Crystal, Symmetry, Case, Method, Remark, Result, experiment
tetragonal AgZn2InS4, "I-42m, tetragonal", -, r²SCAN + spin-orbit coupling, -, "intrinsic electrical conductivity in the a direction divided by the relaxation time at 900 K 0.00070 ×10¹⁸ per Ω m s; σc/τ (undoped, 900 K) 0.00067 ×10¹⁸ per Ω m s", -
rhombohedral ZnAl2HfO6, "R3, rhombohedral", -, GW (G0W0 from HSE06), -, calculated smallest direct gap 6.925 eV, -
monoclinic Li2Te2O5, "P21/c, monoclinic", -, r²SCAN+rVV10, -, ⟨q_Bader⟩(Li) 0.90 e; ⟨q_Bader⟩(Te) 2.36 e; ⟨q_Bader⟩(O) -1.31 e, -
Rb2BeF4, Pnma, -, DFT-r2SCAN, -, volume per atom 16.3 Å3/atom, volume 16.21 Å³/atom (diffraction)
trigonal Sr5Bi2Te2S6, "P-3m1, trigonal", -, r²SCAN + spin-orbit coupling, "The undoped crystal's own electrons and holes change the coefficient by 10 μV/K or more up to 10¹⁸ per cm³ at 600 K and up to 10¹⁹ at 900 K, and the second set's often at heavier doping and lower temperature too. Those values, of which some even have their sign reversed, hang on the gap, and on giving electrons and holes the same relaxation time. r2SCAN usually makes a gap too narrow. HSE06 gives these bands a gap of 0.61 eV", intrinsic Seebeck coefficient along the a axis at 300 K -462 μV/K; intrinsic Seebeck coefficient along the a axis at 600 K -276 μV/K; intrinsic Seebeck coefficient along the a axis at 900 K -206 μV/K, -
tetragonal Rb2CeCoO4, "I-4, tetragonal", -, DFT-HSE06, -, calculated electronic band gap 2.77 eV, -
AgCr4MnSe8, F-43m, -2.4% biaxial strain in the (001) plane, PBEsol+DMFT, -, long-time d-shell moment in the paramagnet (maximum over sites) 4.218 μ_B; maximum equal-time d-shell moment 4.297 μ_B, -
monoclinic Rb2PbCd2Se4, "C2/m, monoclinic", "[010] axis strained by +3%, remaining dimensions unchanged", DFT-r2SCAN, -, strain energy 4.448 meV per atom; axial stress under uniaxial loading (tensile positive) 1.468 GPa, -
NiRh6Pt5, Immm, -, DFT-r2SCAN, -, Ni 3d electron count per atom (filled states) 8.6; occupied Ni 3d band centre relative to EF -2.33 eV; Rh 4d electron count per atom (filled states) 8.2; occupied Rh 4d band centre relative to EF -2.83 eV; Pt 5d electron count per atom (filled states) 8.8; occupied Pt 5d band centre relative to EF -3.87 eV, -
cubic ZnAl2S4, "Fd-3m, cubic", -, DFT-r2SCAN, -, modulus of rigidity (G) 51 GPa; elastic modulus (E) 129 GPa, -
monoclinic Ag3AmF7, "Cm, monoclinic", -, DFT-r2SCAN, -, net magnetization 0.45 μ_B/atom, -
Pb2O3, P21/c, "(001) surface, 3.6 Å film", r²SCAN+rVV10, -, surface energy per unit area 0.84 J m-2, -
Ta2AlC on Ge(111), -, -, r²SCAN with HSE06 band edges, this method failed its lab check, n-SBH 0.43 eV; p-SBH 0.22 eV, -
monoclinic Sc2AlN, "C2/c, monoclinic", -, DFT-r2SCAN, -, E_f -1.24 eV per atom, -
orthorhombic TlLaCdSe3, "Cmcm, orthorhombic", -, r²SCAN+rVV10, -, volume per atom 29.7 Å3/atom, -
rhombohedral AgTi2(AsO4)3, "R-3c, rhombohedral", -, DFT-r2SCAN, -, Ag 4d electron count per atom (filled states) 9.9; occupied Ag 4d band center relative to the valence band maximum -0.91 eV; Ti 3d electron count per atom (filled states) 1.9; occupied Ti 3d band center relative to the valence band maximum -4.53 eV; As 4s electron count per atom (filled states) 0.5; occupied As 4s band center relative to the valence band maximum -9.58 eV, -